First-principles data

formula  space group  case  method  mean atomic volume [A^3/atom]  experiment
tetragonal Ti5W4Al  #123  -  r²SCAN  16.0  -
monoclinic CaMn3O5  #11  -  r2SCAN+U  11.0  -
NaLiCdSiS2Se2  P1  -  r2SCAN+D3(BJ)  23.4  -
orthorhombic C7H9N  #43  at 1 GPa  vdW-DF3-opt2  8.2  C7H9N (Fdd2) at ambient pressure: volume = 9.48 Å³/atom (120 K, diffraction)
Hf3Se4Te2  C2/m  -1.5% biaxial strain in the (100) plane  optB88-vdW  27.1  -
rhombohedral Ba6IrCu  #148  -  r²SCAN  50.3  -
Ag2HgGeSe2S2  C2  -  HSE06+D3  23.6  -
orthorhombic NbZrTa2N4  #25  -  optB88-vdW  11.1  -